Simulation summary

Calculations on Ir1 Ni14 Zn1 (Amm2) with DFT-r2SCAN yield a cell volume per atom of 11.0 Å³ per atom.
Calculations on Pd1 Si1 Zr1 (P-62m) with vdW-DF-C09 yield an electronic DOS in a window of about ±0.2 eV centered on the Fermi energy of 0.437 states/eV per atom.
Calculations on Ge1 Mg1 Sb2(11-20) (P3m1) (film thickness 6.6 Å) with DFT-PBEsol yield a surface formation energy of 0.33 J m-2.
Calculations on Al3 As2 P1 (C2) with DFT-r2SCAN yield a cell volume per atom of 22.1 Å³ per atom.
Calculations on ordered CuInTe1.5S0.5 (C2) with r²SCAN+rVV10 with HSE06 band edges yield a p-type pinning energy E_pin(p) − E_VBM of -0.28 eV and an n-type pinning energy below the conduction band minimum of 0.22 eV.
With r²SCAN+rVV10, we obtain for chalcopyrite CdSnP2 a VB1–VB2 splitting of 0.05 eV.
Calculations on C14H8ClNO2 (P2_12_12_1) (external pressure of 4.5 GPa) with r²SCAN+D3(BJ) yield a cell volume per atom of 8.6 Å³ per atom. In experiments on C14H8ClNO2 (P212121) at ambient pressure, the volume is 10.99 Å³/atom (294 K, diffraction).
Calculations on Ba2MoO5 (I4mm) with DFT-r2SCAN (remark: without LO-TO splitting) yield a highest phonon wavenumber at q = 0 (without LO–TO splitting) of 895 cm-1.
Calculations on La1 O2 Te1 Y1 (I4mm) with SCAN+rVV10 yield a ΔH_f of -3.34 eV/atom.
Calculations on Li on Zn's site in HgZnS2 (P-4m2) (in the growth that favours it most) with r²SCAN with HSE06 band edges (remark: further charges may be stable) yield a formation energy in the +1 charge state with the Fermi level at the valence band maximum of 0.80 eV and a formation energy in the -1 charge state with the Fermi level at the valence band maximum of 0.95 eV.
Calculations on B1 C1 Mn2 Sc1 (Cmcm) with PBEsol+DMFT at 600 K with a fixed double counting yield a percentage of magnetic-ion-derived states at the poorer edge of the DMFT gap E_g, reported as 0 if E_g is zero or set by a wide band of 0.00 % and a mean persistent Mn moment (DMFT) of 0.50 μB.
Calculations on p-type conduction in Au1 La1 Sb2 (P4/nmm) with HSE06 + SOC yield a Seebeck coefficient (1e+21 cm⁻³ doping, 300 K) of -24 μV/K.
Calculations on ordered AgTlS1.5Te0.5 (P1) with DFT-r2SCAN yield a cell volume per atom of 27.8 Å³ per atom.
Calculations on I4/mmm WSi2(110) on C2/c LaNbO4(010) with r²SCAN+rVV10 (remark: this method failed a lab check: work of separation) yield a work of separation of 1.13 J m-2.
With r²SCAN+rVV10, we obtain for monoclinic Pt3Si (10-1) deposited on rhombohedral RbLaO2 (10-14) (remark: this method failed a lab check: work of separation) a work of separation of 1.64 J m-2.
Calculations on an aluminum-site vacancy (V_Al) in ordered Sc0.125Al0.875N (Cm) (Wyckoff site 2a, (x, y, z) = (0.51, 0, 0.01), atomic chemical potentials minimizing the defect formation energy) with r²SCAN with HSE06 band edges (remark: further charges may be stable) yield a formation energy in the +3 charge state with the Fermi level at the valence band maximum of 3.59 eV, a formation energy in the +2 charge state with the Fermi level at the valence band maximum of 4.76 eV, a formation energy in the +1 charge state with the Fermi level at the valence band maximum of 6.21 eV, a formation energy in the 0 charge state with the Fermi level at the valence band maximum of 7.46 eV, a formation energy in the -1 charge state with the Fermi level at the valence band maximum of 8.98 eV and a formation energy in the -2 charge state with the Fermi level at the valence band maximum of 11.34 eV.
With r²SCAN with HSE06 band edges, we obtain for a substitutional silicon impurity at the arsenic site (Si_As) in As1 Ru1 V1 (F-43m) (in the growth environment that most promotes this defect) a formation energy (E_F = E_g/2) of 1.23 eV.
With DFT-HSE06, we obtain for hexagonal CrSi2 a calculated direct gap E_g,dir of 1.636 eV. Measurements on it find a smallest direct gap of 0.67 eV (optical absorption).
With DFT-r2SCAN, we obtain for Am2 Ba1 O5 Zn1 (I4/mcm) an energy above the convex hull of 31 meV atom⁻¹, an E_coh of 5.24 eV/atom, a D_calc of 9.78 g/cm³ and a spin-orbit-corrected formation energy per atom of -2.798 eV/atom.
Calculations on cubic ZrIr3 (111) deposited on trigonal GeO2 (10-10) with r²SCAN+rVV10 yield a minimum atom–atom distance between film and substrate of 2.10 angstrom.
With DFT-HSE06, we obtain for a barium antisite on the thulium site (Ba_Tm) in double perovskite Ba2TmNbO6 (remark: 4f levels left out) an E(-/+) - E_VBM of 1.27 eV and an E_CBM - E(-/+) of 3.23 eV.
Calculations on ordered KLiSe0.5Te0.5 (P4mm) ([110] axis strained uniaxially by +1.2%) with mBEEF yield a cell volume per atom of 27.2 Å³ per atom.
Calculations on fcc Pb (110) deposited on orthorhombic SrN6 (011) with r²SCAN+rVV10 (remark: this method failed a lab check: work of separation) yield a work of separation of 0.247 J m-2.
With DFT-r2SCAN, we obtain for B4 Cr1 Ti3 (Pmmm) an average Ti Bader charge of 1.43 e, an average Cr Bader charge of -0.42 e and an average B Bader charge of -0.97 e.
With BEEF-vdW, we obtain for NaRhS2 (P-3m1) a ΔH_f of -0.81 eV/atom.
With r²SCAN+rVV10, we obtain for a-Hf0.83Si0.17Ox (remark: a learned potential made the glass) a material density of 8.315 g/cm³, an E of 133.005 GPa, a mean number of nearest neighbours around a cation of 5.931, an average bond distance of 2.051 angstrom and an E_form of -3.586 eV/atom.
With DFT-r2SCAN, we obtain for Ca3Rh2H12 (P-3m1) an energy above the convex hull of 0.0 meV atom⁻¹, an E_coh of 3.24 eV/atom and a D_calc of 3.30 g/cm³.
With DFT-r2SCAN, we obtain for Hf1 O8 P2 Sr1 (C2/m) a lowest zone-centre optic mode frequency (negative when imaginary) of -32.15 cm-1, an average high-frequency dielectric constant of 2.833 and a zero-frequency electronic refractive index (directional average) of 1.683.
Calculations on chalcopyrite CuAlSe2 (I-42d) with r²SCAN + SOC yield an intrinsic carrier density at 900 K of 4e+15 per cm³.
Calculations on I1 Mn1 Sb1 Se2 (C2/m) with r²SCAN+rVV10 yield an energy above the convex hull of 0.0 meV atom⁻¹, an E_coh of 3.22 eV/atom, a D_calc of 5.69 g/cm³ and a spin-orbit-corrected formation energy per atom of -0.585 eV/atom.
Calculations on half-Heusler ErPdBi with B3LYP yield a modulus of elasticity in shear (isotropic) of 36.9 GPa, an E (polycrystalline average) of 95.8 GPa, a ν (polycrystalline) of 0.298, a single-crystal elastic constant C11 of 121 GPa, a single-crystal elastic constant C12 of 58.5 GPa and a single-crystal elastic constant C13 of 58.5 GPa. Measurements on it find a Young's modulus of 110 GPa (half-Heusler, polycrystal, PEM).
Calculations on a substitutional fluorine impurity at the oxygen site (F_O) in Lu4 O12 Zr3 (P1) (1a site at (0.07, 0.6, 0.9)) with DFT-HSE06 yield an E(0/+) - E_VBM of 5.05 eV, an E_CBM - E(0/+) of 0.91 eV, an E(-/0) - E_VBM of 5.06 eV and an E_CBM - E(-/0) of 0.89 eV.